{"formula": "Al2InN3", "sg": "P3m1, No. 156", "xc": "PET-OMat-S (machine-learned potential)", "volume [Å³ per atom]": 12}
{"formula": "NbKS2", "sg": "P63/mmc, No. 194", "xc": "PET-OMAD-S (machine-learned potential)", "volume [Å³ per atom]": 20, "experimental value": "volume 19.65 Å³/atom (diffraction)"}
{"formula": "CaTl3", "sg": "I4/mmm", "xc": "r²SCAN", "volume [Å³ per atom]": 28, "experimental value": "CaTl3 (Pm-3m): volume 27.54 Å³/atom (diffraction)"}
{"formula": "Ga(OH)3", "sg": "R3c", "xc": "r²SCAN+rVV10", "volume [Å³ per atom]": 7}
{"formula": "CaCN2", "sg": "Pnnm, No. 58", "xc": "r²SCAN", "volume [Å³ per atom]": 14, "experimental value": "CaCN2 (R-3m): volume 14.54 Å³/atom (diffraction)"}
{"formula": "γ-TiAl", "sg": "P4/mmm", "case": "at 6 GPa", "xc": "r²SCAN", "volume [Å³ per atom]": 15}
{"formula": "Hg3TeO6", "sg": "Ia-3, No. 206", "xc": "r²SCAN", "volume [Å³ per atom]": 16, "experimental value": "volume 14.97 Å³/atom (diffraction)"}
{"formula": "Tl3Cs2I6Br", "sg": "P4mm, No. 99", "xc": "r²SCAN+rVV10", "volume [Å³ per atom]": 46}
{"formula": "Sn2Ni2TiZr", "sg": "P-4m2, No. 115", "xc": "PBE", "volume [Å³ per atom]": 18}
{"formula": "LaIr2", "sg": "Fd-3m", "xc": "vdW-DF2", "volume [Å³ per atom]": 21, "experimental value": "volume 18.92 Å³/atom (diffraction)"}
{"formula": "AlB2-type HfB2", "sg": "P6/mmm, No. 191", "xc": "MACE-MPA-0 (machine-learned potential)", "volume [Å³ per atom]": 10, "experimental value": "volume 9.90 Å³/atom (diffraction)"}
{"formula": "K2HF", "sg": "P4/mmm, No. 123", "xc": "PBEsol+D3", "volume [Å³ per atom]": 20}
{"formula": "zinc-blende CdSe", "sg": "F-43m, No. 216", "xc": "PBE", "volume [Å³ per atom]": 30, "experimental value": "CdSe (P63mc): volume 28.05 Å³/atom (diffraction)"}
{"formula": "Rb3CoO5", "sg": "P21/m, No. 11", "xc": "r²SCAN+U", "volume [Å³ per atom]": 18}
{"formula": "KCdN3O6", "sg": "R3, No. 146", "xc": "r²SCAN", "volume [Å³ per atom]": 14, "experimental value": "volume 13.80 Å³/atom (diffraction)"}
{"formula": "LuCsS2", "sg": "R-3m, No. 166", "xc": "r²SCAN", "volume [Å³ per atom]": 28}